DFT results

r²SCAN+rVV10 predicts that ZnCdMgAs2 (space group P3m1, No. 156) has a volume of 22 Å³ per atom. r2SCAN gives Ni2HfMg (space group Fm-3m, No. 225) a volume of 15 Å³ per atom. r²SCAN+rVV10 predicts that FeLa7Br12 (space group R-3, No. 148) has a volume of 34 Å³ per atom. PET-OMAD-S (machine-learned potential) gives Ge2ZnS2Te (space group P3m1) a volume of 21 Å³ per atom. r2SCAN gives monoclinic zirconium oxide a volume of 12 Å³ per atom. As measured, it has a volume of 11.74 Å³/atom (diffraction). r²SCAN+rVV10 predicts that TiCe3K4S8 (space group R-3m, No. 166) has a volume of 26 Å³ per atom. r²SCAN+U gives V2O3 (vanadium trioxide) (space group P21/c, No. 14) a volume of 11 Å³ per atom. In the lab, V2O3 (R-3c) shows a volume of 9.88 Å³/atom (diffraction). r2SCAN predicts that Zr2AlC MAX phase (space group P63/mmc) has a volume of 17 Å³ per atom. r2SCAN gives Fe2Ni9Cu (space group P4/mmm) a volume of 11 Å³ per atom. LDA predicts that wurtzite-kesterite ZnAg2SiS4 ((010) in-plane biaxial strain of +1.5%) has a volume of 20 Å³ per atom. PBEsol gives CuAu2FrTe2 (space group C2/m, No. 12) a volume of 33 Å³ per atom. r2SCAN gives Pt2Al (space group Pmma) a volume of 15 Å³ per atom.